[DFT-r2SCAN] hexagonal Ni3BaGe2 in P63/mmc: energy above hull = 22 meV/atom, cohesive energy = 4.37 eV/atom, states at Fermi level = 0.54 per eV per atom, unenhanced Sommerfeld coefficient = 7.62 mJ/(mol K²), density = 7.16 g/cm³
[DFT-r2SCAN] monoclinic SnNiCa in C2/m: energy above hull = 14 meV/atom, cohesive energy = 3.82 eV/atom, states at Fermi level = 0.55 per eV per atom, unenhanced Sommerfeld coefficient = 3.90 mJ/(mol K²), density = 5.43 g/cm³, formation energy with spin-orbit coupling = -0.488 eV/atom
[r2SCAN+rVV10] tetragonal BiAc4Te3 in I4/mmm: energy above hull = 0.0 meV/atom, cohesive energy = 4.84 eV/atom, states at Fermi level = 0.50 per eV per atom, unenhanced Sommerfeld coefficient = 9.36 mJ/(mol K²), density = 8.21 g/cm³, formation energy with spin-orbit coupling = -1.649 eV/atom
[PBEsol+DMFT] hexagonal PtMo in P-6m2: electronic heat capacity coefficient γ = 3.884 mJ/(mol K²)
[DFT-r2SCAN] MgZr3C2 in P63/mmc: energy above hull = 21 meV/atom, cohesive energy = 6.38 eV/atom, states at Fermi level = 0.46 per eV per atom, unenhanced Sommerfeld coefficient = 6.48 mJ/(mol K²), density = 5.18 g/cm³
[DFT-r2SCAN] hexagonal SnCoGdH2 in P63/mmc: energy above hull = 72 meV/atom, cohesive energy = 3.76 eV/atom, states at Fermi level = 0.41 per eV per atom, unenhanced Sommerfeld coefficient = 4.90 mJ/(mol K²), density = 8.32 g/cm³, formation energy with spin-orbit coupling = -0.425 eV/atom
[PBEsol+DMFT] ZrVSe3Te in P3m1: electronic heat capacity coefficient γ = 34.566 mJ/(mol K²)
[DFT-r2SCAN] a-Mo40Al23Y20Zr17 (at.%) (remark: a learned potential made the glass): states at Fermi level = 0.79 per eV per atom, bare Sommerfeld coefficient = 2.3 ×10⁻⁴ k_B/K per atom
[PBEsol+DMFT] rhombohedral NbHfSiN in R3m: electronic heat capacity coefficient γ = 3.444 mJ/(mol K²)
[DFT-r2SCAN] half-Heusler TiFeTe: vibrational entropy (50 K) = 4.2 J/(mol K), vibrational entropy (100 K) = 20.1 J/(mol K), vibrational entropy (200 K) = 54.3 J/(mol K), vibrational entropy (298 K) = 80.1 J/(mol K), vibrational entropy (600 K) = 129.9 J/(mol K), vibrational entropy (1000 K) = 167.4 J/(mol K)
[r2SCAN+rVV10] NaB3H8 in Pmn21: vibrational entropy (50 K) = 11 J/(mol K), vibrational entropy (100 K) = 37 J/(mol K), vibrational entropy (200 K) = 85 J/(mol K), vibrational entropy (298 K) = 125 J/(mol K), vibrational entropy (600 K) = 230 J/(mol K), vibrational entropy (1000 K) = 338 J/(mol K)
[DFT-r2SCAN] Fe2CoIr3 in Cmmm: energy above hull = 79 meV/atom, cohesive energy = 5.97 eV/atom, states at Fermi level = 0.40 per eV per atom, unenhanced Sommerfeld coefficient = 5.70 mJ/(mol K²), density = 15.65 g/cm³, formation energy with spin-orbit coupling = -0.060 eV/atom
[DFT-r2SCAN] cubic GaCo4CuSe8 in F-43m: isochoric heat capacity (50 K) = 70 J/(mol K), isochoric heat capacity (100 K) = 192 J/(mol K), isochoric heat capacity (200 K) = 293 J/(mol K), isochoric heat capacity (298 K) = 322 J/(mol K), isochoric heat capacity (600 K) = 342 J/(mol K), isochoric heat capacity (1000 K) = 347 J/(mol K)
[r2SCAN+rVV10] non-crystalline Ge19Si30Te14S37 (at.%) (remark: a learned potential made the glass): vibrational entropy at 300 K = 3.66 k_B per atom, zero-point energy = 44.7 meV/atom
[PBEsol+DMFT] monoclinic Co2Fe4Ti7 in C2/m, under an applied pressure of 12 GPa: electronic heat capacity coefficient γ = 54.57 mJ/(mol K²)
[DFT-r2SCAN] cubic InAuPtSc in F-43m: energy above hull = 55 meV/atom, cohesive energy = 4.72 eV/atom, states at Fermi level = 0.45 per eV per atom, unenhanced Sommerfeld coefficient = 4.20 mJ/(mol K²), density = 12.51 g/cm³, formation energy with spin-orbit coupling = -0.822 eV/atom
[DFT-r2SCAN] tetragonal CuPt9Mo2 in P4/mmm: energy above hull = 65 meV/atom, cohesive energy = 5.74 eV/atom, states at Fermi level = 0.61 per eV per atom, unenhanced Sommerfeld coefficient = 17.4 mJ/(mol K²), density = 18.53 g/cm³, formation energy with spin-orbit coupling = -0.206 eV/atom
[PBEsol+DMFT] Sc2IrCo in P4/mmm, P4/mmm order with 67% unlike pairs: electronic heat capacity coefficient γ = 5.904 mJ/(mol K²)
[DFT-r2SCAN] rhombohedral IrBaNa in R-3m: energy above hull = 24 meV/atom, cohesive energy = 3.60 eV/atom, states at Fermi level = 0.65 per eV per atom, unenhanced Sommerfeld coefficient = 4.56 mJ/(mol K²), density = 4.90 g/cm³, formation energy with spin-orbit coupling = -0.189 eV/atom
[DFT-r2SCAN] tetragonal Al2Ti2Zr in P4/mbm: energy above hull = 60 meV/atom, cohesive energy = 4.81 eV/atom, states at Fermi level = 0.71 per eV per atom, unenhanced Sommerfeld coefficient = 8.40 mJ/(mol K²), density = 4.44 g/cm³
[DFT-r2SCAN] RuCuZn6 in Cmmm: energy above hull = 67 meV/atom, cohesive energy = 2.46 eV/atom, states at Fermi level = 0.38 per eV per atom, unenhanced Sommerfeld coefficient = 7.20 mJ/(mol K²), density = 8.62 g/cm³
[DFT-r2SCAN] MgZn2-type Re2Y: energy above hull = 0.0 meV/atom, cohesive energy = 6.63 eV/atom, states at Fermi level = 0.71 per eV per atom, unenhanced Sommerfeld coefficient = 5.01 mJ/(mol K²), density = 13.75 g/cm³, formation energy with spin-orbit coupling = -0.233 eV/atom; vs experimental value: formation enthalpy -32.45 kcal/mol (298 K)
[DFT-r2SCAN] tetragonal Ga3Ta5 in I4/mcm: energy above hull = 14 meV/atom, cohesive energy = 6.37 eV/atom, states at Fermi level = 0.54 per eV per atom, unenhanced Sommerfeld coefficient = 10.24 mJ/(mol K²), density = 13.94 g/cm³, formation energy with spin-orbit coupling = -0.338 eV/atom; vs experimental value: formation enthalpy -226.4 kJ/mol (powder, direct synthesis calorimetry at 1373 K)
[PET-OMAD-S (machine-learned potential)] K2AuSb in Cmcm: lowest optical phonon at the zone centre (negative if imaginary) = 26.85 cm⁻¹, mean linear thermal expansion coefficient at 300 K = 47.02 10⁻⁶/K, mean Grüneisen parameter at 300 K = 1.833, heat capacity at constant pressure at 300 K = 105.60 J/(mol K), entropy at 298.15 K = 202.76 J/(mol K)